Formula & Symmetry & Method & Remark & Result & experimental value \\
\hline
AuAsO$_{2}$ & C2 & r²SCAN+rVV10 & - & C$_{v}$(50 K) 25.2 J/(mol K); C$_{v}$(100 K) 43.6 J/(mol K); C$_{v}$(200 K) 66.0 J/(mol K); C$_{v}$(298 K) 78.4 J/(mol K); C$_{v}$(600 K) 92.8 J/(mol K); C$_{v}$(1000 K) 96.8 J/(mol K) & - \\
Cu5Zn & C2/m & r2SCAN meta-GGA & - & E$_{hull}$ 1 meV/atom; atomisation energy per atom 3.54 eV per atom; DOS at E$_{F}$ 0.28 per eV per atom; bare electronic specific heat coefficient γ 4.02 mJ/(mol K²); calculated density 9.02 g cm⁻³ & - \\
Pd2Pt & P-1 & PBEsol+DMFT & - & Sommerfeld constant 12.243 mJ/(mol K²) & - \\
FrPd$_{2}$Cl$_{8}$ & P2/m & r²SCAN+rVV10 & - & E$_{hull}$ 75 meV/atom; DOS at E$_{F}$ 0.10 per eV per atom; bare electronic specific heat coefficient γ 2.8 mJ/(mol K²); calculated density 3.78 g cm⁻³; E$_{form}$ (SOC) -0.908 eV per atom & - \\
CsAgIrCl$_{6}$ & P312 & r²SCAN+rVV10 & - & E$_{hull}$ 78 meV/atom; atomisation energy per atom 3.21 eV per atom; DOS at E$_{F}$ 0.99 per eV per atom; bare electronic specific heat coefficient γ 20.97 mJ/(mol K²); calculated density 3.81 g cm⁻³; E$_{form}$ (SOC) -1.064 eV per atom & - \\
Co$_{2}$RuIr$_{9}$ & P4/mmm & r2SCAN meta-GGA & - & E$_{hull}$ 26 meV/atom; atomisation energy per atom 6.65 eV per atom; DOS at E$_{F}$ 0.86 per eV per atom; bare electronic specific heat coefficient γ 24.5 mJ/(mol K²); calculated density 19.68 g cm⁻³; E$_{form}$ (SOC) -0.006 eV per atom & - \\
amorphous La31Te69 oxide & - & r²SCAN+rVV10 & a learned potential made the glass & vibrational entropy (300 K) 3.07 k_B per atom; phonon zero-point energy 58.3 meV/atom & - \\
Ca$_{4}$ZnIn$_{3}$ & P4/mmm & r2SCAN meta-GGA & - & E$_{hull}$ 21 meV/atom; atomisation energy per atom 2.62 eV per atom; DOS at E$_{F}$ 0.42 per eV per atom; bare electronic specific heat coefficient γ 7.92 mJ/(mol K²); calculated density 4.33 g cm⁻³ & - \\
Mg$_{8}$Ag$_{2}$Ga & Immm & r2SCAN meta-GGA & - & E$_{hull}$ 27 meV/atom; atomisation energy per atom 2.13 eV per atom; DOS at E$_{F}$ 0.28 per eV per atom; bare electronic specific heat coefficient γ 7.3 mJ/(mol K²); calculated density 3.59 g cm⁻³ & - \\
BaIr$_{2}$B$_{2}$ & I4/mmm & a learned potential, harmonic, on a structure that the potential relaxed and DFT didn't & - & upper edge divided by lower edge of the lowest-frequency gap in the phonon spectrum computed with a machine-learning force field (1 without a gap) 1.77; ZPE (MLIP) 53.2 meV/atom; vibrational contribution to the entropy at T = 298 K (ML potential) 136.5 J/(mol K) & - \\
Hf$_{2}$Te$_{3}$ & R$\bar{3}$ & r²SCAN+rVV10 & - & E$_{hull}$ 11 meV/atom; atomisation energy per atom 5.08 eV per atom; DOS at E$_{F}$ 0.37 per eV per atom; bare electronic specific heat coefficient γ 4.35 mJ/(mol K²); calculated density 8.91 g cm⁻³; E$_{form}$ (SOC) -0.900 eV per atom & - \\
Sc$_{2}$AgSi$_{2}$ & P4/mbm & r2SCAN meta-GGA & - & E$_{hull}$ 34 meV/atom; atomisation energy per atom 4.71 eV per atom; DOS at E$_{F}$ 0.51 per eV per atom; bare electronic specific heat coefficient γ 6.00 mJ/(mol K²); calculated density 4.74 g cm⁻³ & - \\
tantalum disulfide (TaS$_{2}$) & C2/m & r²SCAN+rVV10 & - & E$_{hull}$ 20 meV/atom; atomisation energy per atom 6.02 eV per atom; DOS at E$_{F}$ 0.38 per eV per atom; bare electronic specific heat coefficient γ 2.70 mJ/(mol K²); calculated density 6.96 g cm⁻³; E$_{form}$ (SOC) -1.183 eV per atom & TaS2 (1T, P-3m1): Sommerfeld coefficient = 2.7 mJ/(mol K²) (quenched with excess S; low-temperature points deviate upward, low-temperature heat capacity); TaS2 (P63/mmc): formation enthalpy = -354 kJ/mol, or -1.223 eV/atom (powder, Kubaschewski's thermochemical tables); TaS2 (phase not stated): cohesive energy = 5.87 eV per atom, density = 6.86 g/cm³ \\
SrIrRhSe$_{6}$ & P312 & PBEsol+DMFT & - & Sommerfeld constant 8.154 mJ/(mol K²) & - \\
LaAuSi & P$\bar{6}$m2 & r2SCAN meta-GGA & - & E$_{hull}$ 13 meV/atom; atomisation energy per atom 4.93 eV per atom; DOS at E$_{F}$ 0.72 per eV per atom; bare electronic specific heat coefficient γ 5.10 mJ/(mol K²); calculated density 8.59 g cm⁻³; E$_{form}$ (SOC) -0.959 eV per atom & - \\
NdCrS3 & Pnma & r2SCAN meta-GGA & - & vibrational entropy S$_{vib}$ at T = 50 K 9.5 J/(mol K); vibrational entropy S$_{vib}$ at T = 100 K 37.0 J/(mol K); vibrational entropy S$_{vib}$ at T = 200 K 94.0 J/(mol K); vibrational entropy S$_{vib}$ at T = 298 K 136.5 J/(mol K); vibrational entropy S$_{vib}$ at T = 600 K 219.0 J/(mol K); vibrational entropy S$_{vib}$ at T = 1000 K 281.5 J/(mol K) & - \\